compound	symmetry	system	theory	remark	result	experiment
Ba2Pt3AuSn4	P-4m2	-	DFT-r2SCAN	-	field gradient Vzz (Ba) 2.01 ×10²¹ V/m²; field gradient's asymmetry (Ba) 0.42; quadrupole coupling size (Ba) 11.5 MHz; highest NQR line (Ba) 5.91 MHz	-
Ba5C24F8	P-3	-	DFT-r2SCAN	-	ratio of the second-greatest to the greatest of the three principal plasma energies 1; share of sunlight that a flat surface absorbs 73 %; plasmonic quality −ε1/ε2 at 555 nm 0.00; reflectance at 555 nm 10 %; contrast of the reflectance between polarisations at 555 nm 4 points	-
SnSi3Ge6	Cm	at 8 GPa	DFT-HSE06	without LO-TO splitting	top optical phonon 449 cm⁻¹	-
YHf3Ru4	R-3m	-	DFT-r2SCAN	-	reflectance (450 nm) 42 %; reflectance (550 nm) 47 %; reflectance (633 nm) 53 %; reflectance (650 nm) 54 %	-
C5H6Cl2HgI2N2	P-1	-	r²SCAN+rVV10 shifted to the HSE06 gap	-	refractive index at long wavelengths 1.90; electronic permittivity 3.60; refractive index at 589 nm 1.96; birefringence at long wavelengths 0.237; birefringence at 589 nm 0.265; Abbe number 20	-
SiPN3	Cc	-	DFT-r2SCAN	-	bulk modulus 147 GPa	-
Hf2CTe	P63/mmc	-	DFT-r2SCAN	-	elastic constant (C11) 275 GPa; elastic constant (C12) 78.7 GPa; elastic constant (C13) 88.4 GPa; elastic constant (C33) 295 GPa; elastic constant (C44) 114 GPa	-
MgTiRhZn	F-43m	-	DFT-r2SCAN	-	states at the Fermi level 0.71 per eV per atom	-
Ag2Ge4O9	Pca2_1	-	DFT-r2SCAN	without LO-TO splitting	top optical phonon 887 cm⁻¹	-
Pr2MoB2O9	P-1	substitutional fluorine impurity at the oxygen site (F_O), 2i site, fractional coordinates 0.36, 0.06, 0.38, growth regime where this defect forms most readily	r²SCAN with HSE06 band edges	further charges may be stable	formation energy with Fermi level in mid gap 0.54 eV	-
hexagonal YH3O3	-	-	DFT-r2SCAN	-	volume 8.6 Å³ per atom	volume = 8.59 Å³/atom (diffraction)
rock-salt lutetium monotelluride	-	-	r²SCAN+rVV10	-	states at the Fermi level per eV per atom of its element (Lu 5d) 0.85; states at the Fermi level per eV per atom of its element (Lu 4f) 0.001; states at the Fermi level per eV per atom of its element (Te 5s) 0.013; states at the Fermi level per eV per atom of its element (Te 5p) 0.073	-